| Formula | Space group | System | Method | Remark | Result | measured |
|---|---|---|---|---|---|---|
| HgSnS | Pmn21 | - | HSE06 | - | net magnetic moment 0.00 μB/atom | - |
| 3C-silicon carbide | F-43m, No. 216 | Pt_i | HSE06 | further charges may be stable | zero phonon line (hole capture at charge 0) 1.20 eV; relaxation energy (hole capture at charge 0) 0.32 eV; mean phonon energy (hole capture at charge 0) 69 meV; lower bound on the Huang Rhys factor (hole capture at charge 0) 4.6; classical barrier to nonradiative capture (hole capture at charge 0) 0.61 eV; emission peak if radiative (hole capture at charge 0) 0.88 eV | - |
| bromine monochloride | Cmcm, No. 63 | under biaxial strain of -0.5% in the (100) plane | r2SCAN+D3(BJ) | doubtful: it relaxed to a cell whose proportions differ from the given one's by over 8% | calculated smallest direct gap 2.120 eV | - |
| gallium antimonide-I | - | holes | r2SCAN with spin–orbit coupling | The undoped crystal's own electrons and holes change the coefficient by 10 μV/K or more up to 10¹⁸ per cm³ at 600 K and up to 10¹⁹ at 900 K, and the second set's often at heavier doping and lower temperature too. Those values, of which some even have their sign reversed, hang on the gap, and on giving electrons and holes the same relaxation time. r2SCAN usually makes a gap too narrow. HSE06 gives these bands a gap of 0.66 eV | Seebeck coefficient at 600 K (doping 1e+18 per cm³) 265 μV/K; Seebeck coefficient at 600 K (doping 1e+19 per cm³) 282 μV/K; Seebeck coefficient at 600 K (doping 1e+20 per cm³) 124 μV/K | - |
| Zn2VN3 | Cmc21, No. 36 | - | r2SCAN with spin–orbit coupling | - | undoped conductivity over relaxation time (a, 900 K) 0.0010 ×10¹⁸ per Ω m s; undoped conductivity over relaxation time (b, 900 K) 0.00064 ×10¹⁸ per Ω m s; undoped conductivity over relaxation time (c, 900 K) 0.00086 ×10¹⁸ per Ω m s | - |
| Si3S7 | P-3m1 | - | r2SCAN+rVV10 | - | net magnetic moment 0.00 μB/atom | - |
| NaAuF6 | R-3 | - | SevenNet-0+D3(BJ) (machine-learned potential) | - | lowest optical phonon at the zone centre (negative if imaginary) -78.60 cm⁻¹ | - |
| Sr2BeN2 | C2/m, No. 12 | - | r2SCAN | - | shear modulus 24 GPa; Young's modulus 64 GPa | - |
| germania | C2/c, No. 15 | - | r2SCAN | - | electrons per atom (filled shells, Ge 4s) 0.5; band centre from the valence band top (filled shells, Ge 4s) -7.40 eV; electrons per atom (filled shells, Ge 4p) 1.0; band centre from the valence band top (filled shells, Ge 4p) -3.90 eV; electrons per atom (filled shells, O 2p) 5.0; band centre from the valence band top (filled shells, O 2p) -1.96 eV | - |
| PbBi2Po4 | R-3m | sheet, 1 layer | HISS | - | mean electron effective mass 0.07 m_e | - |
| Hf2N2Se | P63/mmc, No. 194 | under biaxial strain of -1.6% in the (0001) plane | r2SCAN | - | calculated band gap 0.95 eV | - |
| orthorhombic lanthanum yttrium oxide (001) with a cubic ErNiSb(110) overlayer | - | - | r2SCAN+rVV10 with HSE06 band edges | 4f levels left out | valence offset (film less substrate) 4.21 eV; conduction offset (film less substrate) -1.75 eV | - |
| C20H14N2 | P-1, No. 2 | 3 GPa | rVV10 | - | volume 7.9 Å³/atom | C20H14N2 (P-1) at ambient pressure: volume 9.23 Å³/atom (293 K, diffraction) |
| gallium niobate | P2/c, No. 13 | holes | r2SCAN with spin–orbit coupling | - | highest power factor over relaxation time (300 K) 31 ×10¹⁰ W/(m K² s); highest power factor over relaxation time (600 K) 47 ×10¹⁰ W/(m K² s); highest power factor over relaxation time (900 K) 49 ×10¹⁰ W/(m K² s) | - |
| MgCrTeO6 | P312, No. 149 | - | HSE06 | - | lowest optical phonon at the zone centre (negative if imaginary) -325.7 cm⁻¹ | - |
| MgFeSn2O6 | P1, No. 1 | at T = 600 K | r2SCAN+U | - | frequency below which heat is carried in 100 nm grains (50%) 80 cm-1; frequency below which heat is carried in 100 nm grains (90%) 230 cm-1 | - |
| C26H32CaN2O14P2 | P-1, No. 2 | - | r2SCAN+rVV10 | - | electron mass (at 3° from a) 0.89 m_e; electron mass (at 5° from the normal to the ac plane) 3.9 m_e | - |
| beta-lithium phosphate | - | - | r2SCAN | signs depend on the cell's orientation | piezoelectric strain coefficient (d15) -4.2 pC/N; piezoelectric strain coefficient (d24) -5.3 pC/N; piezoelectric strain coefficient (d31) -3.3 pC/N; piezoelectric strain coefficient (d32) -2.6 pC/N; piezoelectric strain coefficient (d33) 6.1 pC/N | - |
| TiTa2Fe8Al | P3m1, No. 156 | - | r2SCAN | - | density 9.32 g/cm³; energy above competing phases 38 meV/atom; cohesive energy 5.26 eV/atom; states at Fermi level 0.64 per eV per atom | - |
| CdSiSb2 | I-42d, No. 122 | Ni_Cd | r2SCAN+rVV10 with HSE06 band edges | - | unpaired electrons (charge 0) 2; unpaired electrons (charge -1) 1; unpaired electrons (charge -2) 0.00 | - |
| AgHgBr3 | Cmc21, No. 36 | - | HSE06 | - | calculated least direct gap 1.96 eV; calculated band gap with spin-orbit coupling 1.95 eV | - |
| LiPbBiF8 | I-4, No. 82 | - | r2SCAN shifted to the HSE06 gap | - | refractive index at long wavelengths 1.69; electronic permittivity 2.84; refractive index at 589 nm 1.72; birefringence at long wavelengths 0.034; birefringence at 589 nm 0.045; Abbe number 25 | - |
| RhGeTe | Pbca, No. 61 | V_Te | r2SCAN with HSE06 band edges | further charges may be stable | zero phonon line (hole capture at charge +1) 0.34 eV; relaxation energy (hole capture at charge +1) 0.06 eV; emission peak if radiative (hole capture at charge +1) 0.28 eV; emission width at 300 K (hole capture at charge +1) 0.13 eV | - |
| chalcopyrite zinc germanium arsenide | I-42d, No. 122 | under biaxial strain of +3.6% in the (001) plane | HSE06 | - | calculated smallest direct gap 0.558 eV; energy relative to the unstrained cell 18.85 meV/atom; mean in-plane stress, positive in tension 3.511 GPa | unstrained ZnGeAs2 (chalcopyrite, I-42d): band gap 1.15 eV (at Γ) |
| orthorhombic yttrium tungstate | - | - | r2SCAN | - | static dielectric constant 6.1 | - |
| Mg9Si5 | P63/m, No. 176 | holes | HSE06 with spin–orbit coupling | - | highest power factor over relaxation time (300 K) 16 ×10¹⁰ W/(m K² s); highest power factor over relaxation time (600 K) 45 ×10¹⁰ W/(m K² s) | - |
| YBiO3 | R-3, No. 148 | - | HSE06 | - | volume 18.9 Å³/atom | - |
| Al0.244Ga0.756Sb | F-43m, No. 216 | statistically disordered mixed crystal | r2SCAN+rVV10 | - | mixing energy 2.7 meV/atom; interaction parameter 0.029 eV per shared site; density 5.25 g/cm³; volume above Vegard's law 0.1 % | - |
| Na6NiI8 | Fm-3m, No. 225 | - | r2SCAN+U+rVV10 | - | field gradient Vzz (Na) 0.196 ×10²¹ V/m²; field gradient's asymmetry (Na) 0.66; quadrupole coupling size (Na) 0.493 MHz; highest NQR line (Na) 0.264 MHz; field gradient Vzz (Ni) -0.027 ×10²¹ V/m²; field gradient's asymmetry (Ni) 0.00 | - |
| Y4MgAg2Zn | R-3m | - | r2SCAN | - | quadrupole coupling size (Zn) 6.05 MHz; highest NQR line (Zn) 1.81 MHz | - |
| silver selenite | P21/c, No. 14 | N_O, position 4e, fractional coordinates 0.31, 0.22, 0.81, with the crystal's decomposition phases as atomic reservoirs | r2SCAN with HSE06 band edges | - | formation energy with Fermi level at valence band top (charge -1) 5.15 eV | - |
| Cd3Se2Te | Cc, No. 9 | (010) facet, slab thickness = 3.8 Å | PBEsol | - | surface energy 0.25 J/m2 | - |